formula; symmetry; system; method; remark; result; measured
monoclinic Bi4PbSrO8; Cm; -; rev-vdW-DF2; -; electron effective mass m* 0.49 m₀; -
hexagonal Sc2O2Se; P6_3/mmc; -; hybrid DFT (HSE06); -; "calculated smallest direct gap 2.81 eV; calculated band gap including spin-orbit coupling 2.03 eV; calculated lowest direct energy gap with spin–orbit effects 2.66 eV"; -
triclinic V4Nb4Sr5Na3O24; P1; -; DFT (r2SCAN); the magnetic order is undecided; "largest site-resolved magnetic moment 1.05 μ_B; μ_0M_s 0.12 T"; -
pyrochlore La2Hf2O7; Fd-3m; -; BLYP; the highest polar mode's; zone-center TO phonon frequency 463 cm⁻¹; -
Y2ZnAl; P4/mmm; -; PET-OMAD-S (machine-learned potential); -; minimum optical phonon frequency ω_min at the Γ point (imaginary modes negative) 112.8 cm⁻¹; -
tetragonal Bi4CrTi10Sb; I422; -; DFT (r2SCAN); -; "logarithmic derivative of the magnetic moment with respect to volume 3.65; bulk modulus (K) 103 GPa"; -
monoclinic FeMgP4O12; C2/c; -; r2SCAN+U; -; net magnetization 0.00 μ_B/atom; -
orthorhombic NbZr2C3; Immm; -; PBEsol+DMFT at 600 K with a fixed double counting, paramagnetic; -; "E_g (DMFT, paramagnetic) 0.0 eV; DMFT mass renormalization 1.03; DMFT Sommerfeld coefficient per mole of formula units 4.0 mJ/(mol K²); maximum root-mean-square z component of the instantaneous local moment in DMFT 1.65 μ_B; DMFT long-time local moment along one axis in the paramagnetic state, maximum over sites 0.03 μ_B"; -
Cu2MgSiSe4; Pmn21; -; r2SCAN+rVV10; -; cell volume per atom 21.7 Å³/atom; volume = 21.98 Å³/atom (293 K, diffraction)
GaNbO4; P2/c; (010) surface, 11.1 Å film; WC; -; conduction band minimum below the vacuum level 4.60 eV; -
orthorhombic Au2Pd6Ni; Fmmm; -; DFT (r2SCAN); -; DOS at E_F with SOC 0.84 per eV per atom; -
Cs3GeS3; C2/m; -; r2SCAN+rVV10; -; "mean Bader charge on cesium atoms 0.80 e; mean Bader charge on germanium atoms 1.05 e; mean Bader charge on sulfur atoms -1.14 e"; -
tetragonal NH4I; P4/nmm; -; r2SCAN+rVV10; -; "energy above the convex hull 0.0 meV atom⁻¹; cohesive energy 3.10 eV/atom; density ρ 3.03 g/cc; ΔH_f (incl. SOC) -0.495 eV/atom"; "NH4I (Fm-3m): formation enthalpy = -201.4 kJ/mol (298 K); NH4I (rock-salt (B1), Fm-3m): density = 2.515 g/cm³"
HgZn2In2I6; P-1; -; r2SCAN+rVV10; -; "principal EFG component V_zz at the Zn site -4.00 ×10²¹ V/m²; electric field gradient asymmetry η at the zinc nucleus 0.75; size of the Zn NMR quadrupolar coupling C_Q 11.8 MHz; Zn NQR frequency ν_NQR (highest line) 3.26 MHz; principal EFG component V_zz at the In site -5.28 ×10²¹ V/m²; electric field gradient asymmetry η at the indium nucleus 0.74"; -
tetragonal Ag2BaO4; I4_1/a; -; DFT (r2SCAN); -; "⟨V_Bader⟩(Ag) 14.9 Å3; ⟨V_Bader⟩(Ba) 23.2 Å3; ⟨V_Bader⟩(O) 13.2 Å3"; -
Y2Pd2Si; C2/c; -; DFT (r2SCAN); -; "4d-projected local density of states at the Fermi level per eV per yttrium atom 0.55; 4d-projected local density of states at the Fermi level per eV per palladium atom 0.10; 3p-projected local density of states at the Fermi level per eV per silicon atom 0.27"; -
Y3IrAg2; Cmmm; -; DFT (r2SCAN); -; DOS at E_F with SOC 0.63 per eV per atom; -
monoclinic Mo2WO8; C2/m; -; r2SCAN+U+rVV10; -; net magnetization 0.00 μ_B/atom; -
Mn2NiSi; F-43m; -; DFT (r2SCAN); -; net magnetization 0.18 μ_B/atom; -
tetragonal Pb2Ru; P4/mmm; -; OFR2; -; E_form 0.27 eV/atom; -
Ba6PdS5; C2/m; -; r2SCAN+rVV10; -; specific heat at constant volume at 298 K 0.265 kJ/(kg K); -
tetragonal ZnPt2Y3; P4/mmm; -; DFT (r2SCAN); -; cell volume per atom 21.5 Å³/atom; -
hexagonal In3Pd2Zr3; P-62m; -; DFT (r2SCAN); -; "mean Bader charge on zirconium atoms 1.50 e; mean Bader charge on palladium atoms -1.53 e; mean Bader charge on indium atoms -0.47 e"; -
monoclinic BiAl2SbTe4; P2/m; under 1 GPa pressure; hybrid DFT (HSE06); -; minimum optical phonon frequency ω_min at the Γ point (imaginary modes negative) -35.71 cm⁻¹; -
orthorhombic Al4Pd2Y5; Pbam; -; DFT (r2SCAN); -; "principal EFG component V_zz at the Pd site 15.7 ×10²¹ V/m²; electric field gradient asymmetry η at the palladium nucleus 0.66; size of the Pd NMR quadrupolar coupling C_Q 250 MHz; Pd NQR frequency ν_NQR (highest line) 70.1 MHz"; -
tetragonal MoW3V12; P4/mmm; -; DFT (r2SCAN); -; DOS at E_F with SOC 1.19 per eV per atom; -
orthorhombic MnCuRb2Cl5; Cmc2_1; -; r2SCAN+U+rVV10; -; cell volume per atom 26.1 Å³/atom; -
orthorhombic GaCo2La; Pmma; -; DFT (r2SCAN); -; "principal EFG component V_zz at the La site 0.87 ×10²¹ V/m²; electric field gradient asymmetry η at the lanthanum nucleus 0.86; size of the La NMR quadrupolar coupling C_Q 4.33 MHz; La NQR frequency ν_NQR (highest line) 0.855 MHz; principal EFG component V_zz at the Ga site -2.78 ×10²¹ V/m²; electric field gradient asymmetry η at the gallium nucleus 0.56"; -
tetragonal PtK2SiTe4; I4/mcm; -; hybrid DFT (HSE06); -; calculated energy gap 1.82 eV; -
cubic NbMgLaBaO6; F-43m; -; DFT (r2SCAN); -; ΔE(VB1–VB2) 0.00 eV; -
tetragonal Fe2La3B2N3; I4/mmm; -; DFT (r2SCAN); -; net magnetization 0.30 μ_B/atom; -
triclinic MoW3Te12O48; P-1; -; r2SCANh; -; calculated energy gap 3.30 eV; -